{"compound": "3C-SiC", "space_group": "F-43m", "system": "+1.5% biaxial strain in the (110) plane", "method": "DFT (PBEsol)", "conduction-band effective mass [m0]": 0.29, "observed": "unstrained SiC (cubic, F-43m): electron mass 0.345 m_e (average mass at X valley)"}
{"compound": "rubidium azide", "space_group": "P4/mmm", "system": "under 4 GPa pressure", "method": "DFT (PBEsol)", "conduction-band effective mass [m0]": 0.58}
{"compound": "ordered Mg0.5Zn0.5O", "space_group": "P4/mmm", "system": "(001)-plane biaxial strain: +2.4%, cell clamped out of plane", "method": "DFT (PBE)", "conduction-band effective mass [m0]": 0.22}
{"compound": "Ge2Te3Br4", "space_group": "P-3m1", "method": "r2SCAN+D4", "conduction-band effective mass [m0]": 0.38}
{"compound": "BaLiAs", "space_group": "P-6m2", "method": "DFT (r2SCAN)", "conduction-band effective mass [m0]": 0.20}
{"compound": "rorisite (CaFCl)", "space_group": "P4/nmm", "system": "+1.5% equibiaxial strain in (001)", "method": "DFT (LDA)", "conduction-band effective mass [m0]": 0.63}
{"compound": "RbS3Cl", "space_group": "R3m", "method": "DFT (PBEsol)", "remark": "doubtful", "conduction-band effective mass [m0]": 2.11}
{"compound": "wurtzite ZnS", "space_group": "P63mc", "system": "+3% biaxial strain in the (0001) plane, other dimensions held", "method": "revPBE+D3(BJ)", "conduction-band effective mass [m0]": 0.18, "observed": "unstrained ZnS (P63mc): electron mass 0.28 m_e (experimental value quoted from Madelung's 1992 compilation)"}
{"compound": "calcite-type ScBO3", "space_group": "R-3c", "method": "DFT (PBEsol)", "conduction-band effective mass [m0]": 1.42}
{"compound": "LiNa3Cs4Si2O8", "space_group": "P1", "method": "DFT (PBEsol)", "conduction-band effective mass [m0]": 0.40}
{"compound": "PdK2I2Br4", "space_group": "C2/m", "method": "r2SCAN+rVV10", "conduction-band effective mass [m0]": 0.14}
{"compound": "LiScAs2O7", "space_group": "C2", "method": "GLLB-SC", "conduction-band effective mass [m0]": 0.66}
{"compound": "zinc germanium dinitride", "space_group": "R-3m", "method": "PBEsol+D3", "conduction-band effective mass [m0]": 0.41}
{"compound": "HgAu2I4", "space_group": "C222", "method": "r2SCAN+rVV10", "conduction-band effective mass [m0]": 0.37}
{"compound": "half-Heusler NiScSb", "system": "(111)-plane biaxial strain: +1%, cell clamped out of plane", "method": "AM05", "remark": "doubtful: the gap is so narrow that the bands may be inverted", "conduction-band effective mass [m0]": 0.86}
{"compound": "B1 barium monotelluride", "system": "-1% equibiaxial strain in (001)", "method": "revPBE", "remark": "doubtful", "conduction-band effective mass [m0]": 0.27}
{"compound": "lithium nitrate", "space_group": "R-3c", "method": "PBE+D3", "conduction-band effective mass [m0]": 4.35}
{"compound": "zinc-blende Si0.5Ge0.5", "space_group": "F-43m", "system": "-0.5% equibiaxial strain in (001)", "method": "DFT (PBEsol)", "conduction-band effective mass [m0]": 0.26}
{"compound": "rock-salt calcium monosulfide", "method": "DFT (PBEsol)", "conduction-band effective mass [m0]": 0.40}
{"compound": "thortveitite-type indium pyrosilicate", "system": "+1.5% equibiaxial strain in (100)", "method": "DFT (PBE)", "conduction-band effective mass [m0]": 0.34}
{"compound": "KYS2", "space_group": "R-3m", "method": "DFT (PBE)", "conduction-band effective mass [m0]": 0.62}
{"compound": "B1 sodium bromide", "system": "-1% equibiaxial strain in (110)", "method": "WC", "conduction-band effective mass [m0]": 0.31}
{"compound": "CrCsAs2Te7", "space_group": "C2", "method": "PW91", "remark": "doubtful: the gap is so narrow that the bands may be inverted", "conduction-band effective mass [m0]": 0.26}
{"compound": "cubic potassium cadmium trifluoride", "system": "under 6 GPa pressure", "method": "DFT (r2SCAN)", "conduction-band effective mass [m0]": 0.47}